First-principles data

When CdS (P63mc) is measured, the volume is 25.12 Å³/atom (diffraction). We ran Stillinger-Weber (force field) on greenockite (cadmium sulfide) and found that its volume is 24.8 Å3/atom. When MoSb [P-6m2] is calculated with r2SCAN, the formation energy is 0.24 eV/atom. We ran r2SCAN on FeK3S3 [C2/m] and found that its formation energy is -1.20 eV/atom. When IrPa [Cmcm] is calculated with r2SCAN, the density ρ is 16.30 g/cm³, the energy above the lowest-energy combination of other phases is -178 meV per atom, the cohesive energy (E_coh) is 7.72 eV/atom and the D(EF) is 1.14 per eV per atom. When diyttrium carbide (Y2C) [R-3m] (-3% uniaxial strain along [0001]) is calculated with r2SCAN, the lowest ω_opt(Γ) (< 0 if imaginary) is 130.6 cm^-1. We ran PBEsol on BInP2 [P3m1] (on the lattice of GaBP2) and found that its lowest ω_opt(Γ) (< 0 if imaginary) is -71.42 cm^-1. When Ag3Sb [Pmm2] (+2% biaxial strain in the (100) plane, other dimensions held) is calculated with PBE (remark: doubtful), the Fermi-surface average of vF is 8.120 10⁵ m/s and the energy difference ΔE with respect to the unstrained lattice is 7.981 meV per atom. When ScInS2 [R-3m] is calculated with r2SCAN, the mh* along the lightest direction is 0.14 m_e, the effective hole mass mh* along the direction of largest mass is 0.67 m_e, the energy separation to the next band at the valence band maximum is 1.51 eV, the minimum CB to CB+1 separation ΔE_min around the CBM is 0.26 eV and the minimum vertical separation between the two highest valence bands near the VBM (r2SCAN) is 1.41 eV. When Li5N3Ti [Imm2] is calculated with HSE06, the theoretical energy band gap is 3.78 eV. When V4CN3 [Pm-3m] (on the lattice of Ti4CN3) is calculated with PBE, the theoretical energy band gap is 0.00 eV. When BeNiSi2Y [I-4m2] is calculated with r2SCAN, the theoretical energy band gap is 0.00 eV. We ran r2SCAN on CuInPt2 [P4/mmm] and found that its net spin moment is 0.00 μB per atom. When AsBaCdF [P4/nmm] is calculated with r2SCAN+rVV10, the density ρ is 6.21 g/cm³, the energy above the lowest-energy combination of other phases is -31 meV per atom and the cohesive energy (E_coh) is 3.99 eV/atom. We ran LDA on Nb3RuS6 [P6_322] and found that its density ρ is 5.82 g/cm³ and its D(EF) is 0.49 per eV per atom. When AlAsBN [R3m] (+0.8% biaxial strain in the (10-10) plane) is calculated with r2SCAN, the theoretical min. direct gap is 0.909 eV. When TbCrC2 [Pnma] is calculated with r2SCAN, the spin polarization of the current (negative for minority spin) is 0.0 %, the minimum directional plasma frequency is 2.33 eV, the largest principal value of the plasma frequency tensor is 2.55 eV, the ρ0λ is 26.7 10⁻¹⁶ Ω m², the ρ0λ along the optimal transport axis is 23.6 10⁻¹⁶ Ω m² and the resistivity–mean free path product along the least favorable axis is 32.1 10⁻¹⁶ Ω m².